Measured properties

- CaAl2Si2H4O10 (Cmcm, 76 atoms per cell, 295 K, diffraction): unit cell volume (measured) 674.7 Å³
- YbPt2 (Fd-3m, 24 atoms per cell, diffraction): unit cell volume (measured) 429.7 Å³
- Ag2P2PdO7 (C2/c, Z = 4, 293 K, diffraction): unit cell volume (measured) 657.9 Å³
- C8H20ClCrNO3 (C2, Z = 4, 296 K, diffraction): unit cell volume (measured) 1255 Å³
- Sr3CuPtO6 (C2/c, 44 atoms per cell, diffraction): unit cell volume (measured) 605.1 Å³
- Cu (ccp, Fm-3m, 4 atoms per cell): unit cell volume (measured) 47.24 Å³
- ZnS (12R, R3m, hexagonal axes, 24 atoms per cell): unit cell volume (measured) 473.1 Å³
- YH2 (fluorite, Fm-3m, Z = 4, 298 K): unit cell volume (measured) 141.3 Å³
- H5C5NO3 (P-1, 28 atoms per cell, 293 K, diffraction): unit cell volume (measured) 281 Å³
- Li2GaPt (F-43m, Z = 4, diffraction): unit cell volume (measured) 223.5 Å³
- Rb2KFeF6 (elpasolite, Fm-3m, Z = 4): unit cell volume (measured) 697.6 Å³
- Gd3Cu4Sn4 (Immm, Z = 2, diffraction): unit cell volume (measured) 458 Å³
- Na3P (DO18, P63/mmc, Z = 2): unit cell volume (measured) 190.2 Å³
- KNdP4O12 (C2/c, 72 atoms per cell, diffraction): unit cell volume (measured) 975.5 Å³
- Co23Hf6 (Th6Mn23 type, Fm-3m, Z = 4, 298 K): unit cell volume (measured) 1522 Å³
- DyBi (NaCl type, Fm-3m, Z = 4, 298 K): unit cell volume (measured) 244.1 Å³
- CsFeF3 (hexagonal perovskite, P63/mmc, 30 atoms per cell): unit cell volume (measured) 487.8 Å³
- NaInBP2HO9 (P21/c, 60 atoms per cell, diffraction): unit cell volume (measured) 667.2 Å³
- Sr2FeCuPb2O6 (Pnc2, Z = 2, diffraction): unit cell volume (measured) 368.3 Å³
- Li7Pb2 (P-3m1, 9 atoms per cell, diffraction): unit cell volume (measured) 167.9 Å³
- C5H11O6N (P1, 23 atoms per cell, 120 K, diffraction): unit cell volume (measured) 198.3 Å³
- Eu3Ir4Ge4 (I-43m, Z = 2, diffraction): unit cell volume (measured) 449.1 Å³
- Cd2Re2O7 (cubic pyrochlore, Fd-3m, Z = 8, 300 K, powder X-ray diffraction): unit cell volume (measured) 1069 Å³
- LaFeAsO (tetragonal ZrCuSiAs-type, P4/nmm, Z = 2, powder diffraction): unit cell volume (measured) 142.2 Å³
- CaPdF4 (KBrF4 type, I4/mcm, Z = 4): unit cell volume (measured) 322.2 Å³
- Be3Fe4Si3SO12 (P-43n, Z = 2, diffraction): unit cell volume (measured) 551.9 Å³
- C8H7O5 (P-1, 40 atoms per cell, 296 K, diffraction): unit cell volume (measured) 388.8 Å³
- K2MnV2O7 (P-421m, Z = 2, single crystal, single-crystal X-ray diffraction): unit cell volume (measured) 410.4 Å³
- TbAuIn (P-62m, Z = 3, 1.5 K, neutron powder diffraction): unit cell volume (measured) 196.4 Å³
- Ce2CN3Cl (Cmmm, 28 atoms per cell, 293 K, diffraction): unit cell volume (measured) 500.7 Å³
- Bi12TiO20 (sillenite, I23, 66 atoms per cell, single crystal): unit cell volume (measured) 1046 Å³
- MoSi2 (tetragonal, I4/mmm, 6 atoms per cell): unit cell volume (measured) 80.38 Å³